Computed values

Q: What does DFT (r2SCAN) give for Bi₆Mn₅Lu (P3̄m1)?
A: The ρ is 8.35 g cm⁻³, the energy above the lowest-energy combination of other phases is 201 meV per atom, the atomisation energy per atom is 2.84 eV atom⁻¹ and the density of states at the Fermi level is 0.36 per eV per atom.

Q: What does DFT-PBE give for rhombohedral In₂O₃ (-2% biaxial strain parallel to (0001)) (remark: doubtful)?
A: The static relative permittivity is 12.8.

Q: What does hybrid DFT (HSE06) give for TmO₂H₂Cl (P2₁/m) (remark: 4f levels left out)?
A: The computed direct gap Eg^dir is 6.25 eV.

Task: estimate the MACE-MPA-0 (machine-learned potential) result for ZrAlCN (R3m).
Answer: formation enthalpy -0.77 eV atom⁻¹

Q: What does DFT (r2SCAN) give for NbSnSe₂ (P6̄m2)?
A: The cell volume per atom is 23.8 Å^3/atom.

Q: What does r2SCAN with spin-orbit coupling give for kesterite SnZnAg₂Te₄?
A: The E_inv (r2SCAN, negative for inverted bands) is 0.27 eV.

Task: estimate the RPBE result for B4 ZnO.
Answer: cell volume per atom 12.8 Å^3/atom
In experiments on it, the volume is 11.90 Å³/atom (293 K, diffraction).

Task: estimate the r2SCAN+rVV10 result for Bi₃Ba₂K₃ (Fmmm).
Answer: ρ 4.93 g cm⁻³ and atomisation energy per atom 2.63 eV atom⁻¹

Q: What does r2SCANh give for Mg₃BN₃ (P6̄m2)?
A: The formation enthalpy is -1.04 eV atom⁻¹.

Task: estimate the DFT-PBEsol result for ordered ZnS₀.₅Te₀.₅ (P3m1) (+2% biaxial strain parallel to (0001)).
Answer: strain perpendicular to the (0001) plane -1.135 %

Task: estimate the SevenNet-0 (machine-learned potential) result for Ti₂BiLiO₆ (Pmm2) (+2.4% [100] uniaxial strain).
Answer: cell volume per atom 13.8 Å^3/atom

Task: estimate the DFT (r2SCAN) result for tetragonal Ti₂BiKO₆ (P4mm).
Answer: computed Eg 2.31 eV
Experiment gives K0.5Bi0.5TiO3 (alloy, P4mm) an optical gap of 3.01 eV (ceramic, direct, UV-visible).

Q: What does DFT (r2SCAN) give for Mn₃W₂B₅ (Amm2)?
A: The max. atomic moment is 2.65 μ_B, the saturation magnetization is 0.95 T, the modulus of the electron spin polarization P(EF) is 11 % and the energy by which FM order is favored over the best competing order is 22.8 meV per magnetic atom.

Q: What does PBE force theorem give for FeTi (Cmmm) (transition: Curie)?
A: The Curie–Weiss temperature from the magnetic force theorem is 706 K, the spin-wave bandwidth (magnetic force theorem) is 446 meV and the spin-wave stiffness D from the magnetic force theorem is 251 meV Å².
When FeTi (Pm-3m) is measured, the Curie-Weiss temperature is -22 K.

Task: estimate the WC result for the (110) surface of LiCdPtSn (F-43m) (6.9 Å film).
Answer: WF 4.17 eV

Q: What does hybrid DFT (HSE06) give for NaTaB₂O₆ (P3̄)?
A: The cell volume per atom is 13.6 Å^3/atom.

Q: What does hybrid DFT (HSE06) give for Cs₃OBr (P6₃/mmc)?
A: The computed direct gap Eg^dir is 3.01 eV.

Q: What does DFT (r2SCAN) give for NbSiAs (P4/nmm) (-1% biaxial strain parallel to (001))?
A: The electronic density of states near the Fermi level (within about 0.2 eV) is 0.193 states/eV per atom, the Drude plasma energy ħω_p averaged over directions is 2.033 eV, the intraband plasma energy for polarisation parallel to the basal plane is 2.179 eV, the intraband plasma energy for polarisation parallel to the c axis is 1.705 eV, the direction-averaged resistivity scaling figure of merit (ρ0λ) is 54.70 10⁻¹⁶ Ω m² and the in-plane ρ0 × λ (⊥ c) is 46.95 10⁻¹⁶ Ω m².

Task: estimate the PET-OMAD, quasi-harmonic to first order (on a structure that the potential relaxed and DFT didn't) result for Pt₂PdZnO₆ (Cmmm).
Answer: orientationally averaged coefficient of linear thermal expansion α at 300 K from a machine-learned interatomic potential 6.5 10⁻⁶/K, mean linear thermal expansion coefficient from 300 to 1000 K predicted by a machine-learning potential 8.0 10⁻⁶/K, lattice thermal expansion coefficient (1/a)(da/dT) at 300 K with an ML potential 4.7 10⁻⁶/K, αb (300 K, MLIP) 8.0 10⁻⁶/K and axial thermal expansivity (1/c)(dc/dT) at 300 K from an ML potential 6.8 10⁻⁶/K

Q: What does the Bethe-Salpeter equation (on r2SCAN's bands) give for K2TiWO6 (Fm-3m)?
A: The BSE binding energy of the lowest singlet exciton is 0.285 eV and the singlet–triplet energy gap ΔEST is 24.8 meV.

Q: What does r2SCAN+rVV10 give for CrOF (P3m1)?
A: The ρ is 4.31 g cm⁻³, the energy above the lowest-energy combination of other phases is 197 meV per atom and the atomisation energy per atom is 5.07 eV atom⁻¹.

Q: What does PET-OMat-S (machine-learned potential) give for strontiofluorite (SrF₂) (-1.6% biaxial strain parallel to (001))?
A: The cell volume per atom is 16.5 Å^3/atom.
In the lab, unstrained SrF2 (Fm-3m) shows a volume of 16.26 Å³/atom (diffraction).

Q: What does r2SCAN+rVV10 give for CrNa₃O₃F₃ (P1)?
A: The formation enthalpy is -2.42 eV atom⁻¹.

Task: estimate the DFT (r2SCAN) result for RhGdSr₃O₆ (R3̄c) (remark: the magnetic order is undecided).
Answer: magnetic moment 0.64 Bohr magnetons per atom